{"formula": "VRbBr3", "case": "(10-10) slab, about 13 Å thick, with Cs for the outermost Rb", "xc": "DFT (r2SCAN)", "theoretical VBM–CBM gap [eV]": 1.5}
{"formula": "SO3 (sulfur(VI) oxide)", "sg": "P-421c", "case": "at 4 GPa", "xc": "HSE06+D3(BJ)", "theoretical VBM–CBM gap [eV]": 7.7}
{"formula": "C12H16N6NiO2S2", "sg": "P-1", "xc": "r²SCAN+rVV10", "theoretical VBM–CBM gap [eV]": 2.2}
{"formula": "Li2TeF6", "sg": "P-31m", "xc": "DFT (PBEsol)", "theoretical VBM–CBM gap [eV]": 4.2}
{"formula": "CaIrO3-type manganic oxide", "xc": "DFT (r2SCAN)", "theoretical VBM–CBM gap [eV]": 0.2, "experimental value": "Mn2O3 (ζ, perovskite, P-1): band gap = 0.45 eV (direct)"}
{"formula": "zircon-type scandium orthovanadate", "case": "+3% biaxial strain in the (110) plane, other dimensions held", "xc": "vdW-DF-C09", "theoretical VBM–CBM gap [eV]": 2.6, "experimental value": "unstrained ScVO4 (I41/amd): optical gap = 3.49 eV (77 K, lowest band of the luminescence excitation spectrum)"}
{"formula": "Ga2MgSiAs4", "sg": "P-42m", "xc": "hybrid DFT (HSE06)", "theoretical VBM–CBM gap [eV]": 1.1}
{"formula": "Cs3H2F", "sg": "Immm", "case": "+0.75% biaxial strain in the (001) plane", "xc": "hybrid DFT (HSE06)", "theoretical VBM–CBM gap [eV]": 3.8}
{"formula": "Mg2TiO4 (dimagnesium titanate)", "sg": "Pnma", "xc": "hybrid DFT (HSE06)", "theoretical VBM–CBM gap [eV]": 6.2}
{"formula": "Sr3Ga2As4", "sg": "C2/m", "case": "-0.5% uniaxial strain along [010]", "xc": "AM05", "theoretical VBM–CBM gap [eV]": 0.0}
{"formula": "ZnPtO3", "sg": "R3c", "xc": "DFT (PBEsol)", "theoretical VBM–CBM gap [eV]": 1.0}
{"formula": "SiN2", "sg": "Pa-3", "xc": "DFT (r2SCAN)", "theoretical VBM–CBM gap [eV]": 5.8}
{"formula": "NiPtCo", "sg": "P3m1", "case": "+1.5% biaxial strain in the (11-20) plane", "xc": "DFT (r2SCAN)", "theoretical VBM–CBM gap [eV]": 0.0}
{"formula": "MgTa2S4", "sg": "Imm2", "xc": "DFT (r2SCAN)", "theoretical VBM–CBM gap [eV]": 0.3}
{"formula": "CuPt-ordered In2AsSb", "case": "at 4 GPa", "xc": "rMS-RPBEl", "theoretical VBM–CBM gap [eV]": 0.0, "experimental value": "InAs0.50Sb0.50 (alloy, zinc blende, F-43m): band gap = 0.11 eV (film, 5 K, magneto-infrared transmission)"}
{"formula": "ScNaCl4", "sg": "Pbcn", "xc": "hybrid DFT (HSE06)", "theoretical VBM–CBM gap [eV]": 5.4}
{"formula": "PtGd4Si3", "sg": "Pm", "xc": "hybrid DFT (HSE06)", "theoretical VBM–CBM gap [eV]": 0.0}
{"formula": "SnAg2Te3", "sg": "Cmc21", "xc": "AM05", "remark": "doubtful: the gap is so narrow that the bands may be crossed or inverted", "theoretical VBM–CBM gap [eV]": 0.1, "experimental value": "SnAg2Te3 (phase not stated): band gap = 0.08 eV (thermal gap, transport)"}
{"formula": "PtI3 (platinum triiodide)", "sg": "C2/c", "xc": "hybrid DFT (HSE06)", "theoretical VBM–CBM gap [eV]": 1.0}
{"formula": "Ga2NiCl8", "sg": "C2/c", "xc": "hybrid DFT (HSE06)", "theoretical VBM–CBM gap [eV]": 4.4}
{"formula": "BeBr2 (beryllium dibromide)", "sg": "Pbcm", "xc": "G0W0 with spin-orbit coupling", "theoretical VBM–CBM gap [eV]": 7.2}
{"formula": "MgSr3I6Br2", "sg": "C2/m", "xc": "r²SCAN+rVV10", "theoretical VBM–CBM gap [eV]": 3.6}
{"formula": "Cs2KTaO8", "sg": "I-42m", "xc": "DD-r²SCANH with spin-orbit coupling", "theoretical VBM–CBM gap [eV]": 7.9}
{"formula": "MgYTe2", "sg": "Amm2", "xc": "hybrid DFT (HSE06)", "theoretical VBM–CBM gap [eV]": 0.0}
{"formula": "Co3Bi3O11", "sg": "Pn-3", "xc": "DFT (r2SCAN)", "theoretical VBM–CBM gap [eV]": 0.0}
{"formula": "V2Cr3NaSe8", "sg": "C2/m", "xc": "hybrid DFT (HSE06)", "theoretical VBM–CBM gap [eV]": 0.5}
{"formula": "BaCuTe2O6", "sg": "C2/c", "xc": "hybrid DFT (HSE06)", "theoretical VBM–CBM gap [eV]": 3.9}
{"formula": "Ni2CaGe2", "sg": "I4/mmm", "xc": "DFT (PBEsol)", "theoretical VBM–CBM gap [eV]": 0.0}
{"formula": "Sc2Zn2O5", "sg": "R3m", "xc": "hybrid DFT (HSE06)", "theoretical VBM–CBM gap [eV]": 4.3}
{"formula": "ZnEu2Ge2OS6", "sg": "P-421m", "xc": "B3LYP", "theoretical VBM–CBM gap [eV]": 2.0, "experimental value": "band gap = 2.35 eV (powder, diffuse reflectance)"}
{"formula": "GaCu5La2", "sg": "Cmcm", "xc": "DFT (r2SCAN)", "theoretical VBM–CBM gap [eV]": 0.0}
{"formula": "RhAsSe", "sg": "Pbca", "xc": "hybrid DFT (HSE06)", "theoretical VBM–CBM gap [eV]": 1.2}